AsHgSn in C2 by r²SCAN → computed band gap Eg 0.00 eV
InCr2BS6 in C2/m by r²SCAN+rVV10 → computed band gap Eg 1.39 eV
Ra3PuSe7 in Imm2 by HSE06 → computed band gap Eg 1.26 eV
BiSb3S4Te2 in Cm by r²SCAN+D3(BJ) → computed band gap Eg 0.79 eV
Ba2YAg5S6 in C2/m by r²SCAN0 → computed band gap Eg 2.99 eV
AlGa3GeSb2Te in Cm by HSE06 → computed band gap Eg 0.90 eV
N4Th3 in R-3m by PBE → computed band gap Eg 1.45 eV; vs experiment: band gap 1.7 eV
Ni2Pd3Pt in C2/m by HSE06 → computed band gap Eg 0.00 eV